| compound | space group | system | functional | result | measured |
|---|---|---|---|---|---|
| ilmenite-type lithium metaarsenate | R$\bar{3}$ | - | the RPA on the volume (on PBEsol's orbitals) | volume by the RPA 9.53 Å³ per atom | volume = 9.48 Å³/atom (diffraction) |
| Si$_{2}$GeSn | P$\bar{4}$m2 | -2% biaxial strain parallel to (001) | DFT (PBEsol) | bulk modulus 77 GPa | - |